{"formula": "F8 In1 Mo1 Na2", "sg": "Cmmm, orthorhombic", "xc": "HSE06", "calculated Eg (direct) [eV]": 3.28}
{"formula": "Cr4Si2O7Cl2", "sg": "Pc", "xc": "r2SCAN+U", "calculated Eg (direct) [eV]": 1.93}
{"formula": "3C-AlN", "xc": "HSE06", "calculated Eg (direct) [eV]": 5.58, "D_calc [g/cc]": 3.27, "energy relative to competing phases [meV per atom]": 26, "measured": "AlN (F-43m): smallest direct gap 5.93 eV (film, spectroscopic ellipsometry); AlN (hexagonal, P63mc): density 3.26 g/cm³ (theoretical)"}
{"formula": "α-BeH2", "xc": "OFR2", "calculated Eg (direct) [eV]": 5.51}
{"formula": "AgP2", "sg": "P21/c", "xc": "HSE06", "calculated Eg (direct) [eV]": 1.35, "calculated energy gap including spin-orbit interaction [eV]": 1.23}
{"formula": "Ba3Ge2As4", "sg": "C2/c", "xc": "HSE06", "calculated Eg (direct) [eV]": 0.35, "calculated energy gap including spin-orbit interaction [eV]": 0.32, "calculated SOC-corrected minimum direct gap [eV]": 0.34}
{"formula": "Ga1 Li1 Pd1 Zr1", "sg": "F-43m, cubic", "xc": "HSE06", "calculated Eg (direct) [eV]": 1.63, "calculated energy gap including spin-orbit interaction [eV]": 1.10}
{"formula": "rhombohedral CrI3", "xc": "HSE06", "calculated Eg (direct) [eV]": 1.95, "calculated energy gap including spin-orbit interaction [eV]": 1.44, "measured": "CrI3 (R-3): optical gap 1.51 eV (film, 2 layers, 10 K, transmission absorption spectroscopy)"}
{"formula": "C4H8Cl4N3O2P3", "sg": "Cc, monoclinic", "xc": "r2SCAN+rVV10", "calculated Eg (direct) [eV]": 4.70}
{"formula": "double perovskite La2MgHfO6", "xc": "HSE06", "calculated Eg (direct) [eV]": 6.18}
{"formula": "Cu2 Fe2 Ge4 O13", "sg": "P21/m, monoclinic", "xc": "HSE06", "calculated Eg (direct) [eV]": 3.74}
{"formula": "F9 Li2 Rb3 Zn1", "sg": "P-3m1, trigonal", "xc": "HSE06", "calculated Eg (direct) [eV]": 0.35}
{"formula": "K2TlTiBr6", "sg": "P-1", "xc": "HSE06", "calculated Eg (direct) [eV]": 2.60, "calculated energy gap including spin-orbit interaction [eV]": 2.49}
{"formula": "Ag1 Ca2 P1", "sg": "P21/m, monoclinic", "xc": "HSE06", "calculated Eg (direct) [eV]": 0.82, "calculated energy gap including spin-orbit interaction [eV]": 0.38}
{"formula": "Tutton salt Cs2Cu(SO4)2·6H2O", "xc": "r2SCAN", "calculated Eg (direct) [eV]": 1.53}
{"formula": "delafossite AuAlO2", "sg": "R-3m, rhombohedral", "xc": "HSE06", "calculated Eg (direct) [eV]": 2.69, "D_calc [g/cc]": 9.56, "energy relative to competing phases [meV per atom]": 43}
{"formula": "Yb3O4Br", "sg": "Cmcm", "xc": "HSE06", "calculated Eg (direct) [eV]": 4.51}
{"formula": "PbCdUO6", "sg": "P312", "xc": "HSE06", "calculated Eg (direct) [eV]": 2.86}
{"formula": "Al2 Ca1 O4", "sg": "Cmcm, orthorhombic", "xc": "HSE06", "calculated Eg (direct) [eV]": 6.27}
{"formula": "Ag2 Br6 Hg1 Pb1", "sg": "R3, rhombohedral", "xc": "r2SCAN+rVV10", "calculated Eg (direct) [eV]": 1.86, "calculated energy gap including spin-orbit interaction [eV]": 1.51}
{"formula": "Br6 Mg1 Rb1 U1", "sg": "P-31c, trigonal", "xc": "HSE06", "calculated Eg (direct) [eV]": 3.03}
{"formula": "brannerite-type CuV2O6", "sg": "C2/m, monoclinic", "xc": "HSE06", "calculated Eg (direct) [eV]": 3.35}
{"formula": "Cs4Bi2O5", "sg": "Cm", "xc": "r2SCAN+rVV10", "calculated Eg (direct) [eV]": 3.16, "calculated energy gap including spin-orbit interaction [eV]": 3.09}
{"formula": "KSb(NO3)F3", "sg": "Pbca", "xc": "HSE06", "calculated Eg (direct) [eV]": 4.79, "calculated energy gap including spin-orbit interaction [eV]": 4.75, "calculated SOC-corrected minimum direct gap [eV]": 4.79}
{"formula": "Cs2PaUSe6", "sg": "Fm-3m", "xc": "HSE06", "calculated Eg (direct) [eV]": 1.03}
{"formula": "Ag2GeTeO6", "sg": "R3", "xc": "HSE06", "calculated Eg (direct) [eV]": 2.02}
{"formula": "Br2 Cl4 Cu1 Rb2", "sg": "I4/mmm, tetragonal", "xc": "HSE06", "calculated Eg (direct) [eV]": 1.86}
{"formula": "Al1 Cs3 Ge2 O7", "sg": "C2/c, monoclinic", "xc": "HSE06", "calculated Eg (direct) [eV]": 5.31, "calculated energy gap including spin-orbit interaction [eV]": 5.30}
{"formula": "BaAg2F6", "sg": "P-31m", "xc": "HSE06", "calculated Eg (direct) [eV]": 1.26}
{"formula": "Fe1 Na5 O4", "sg": "Pbca, orthorhombic", "xc": "HSE06", "calculated Eg (direct) [eV]": 3.46}
{"formula": "F5 K1 Li1 Y1", "sg": "P21/c, monoclinic", "xc": "HSE06", "calculated Eg (direct) [eV]": 9.44, "calculated energy gap including spin-orbit interaction [eV]": 9.44}
{"formula": "Cu3 F3 O4 P1", "sg": "R3, rhombohedral", "xc": "HSE06", "calculated Eg (direct) [eV]": 4.03}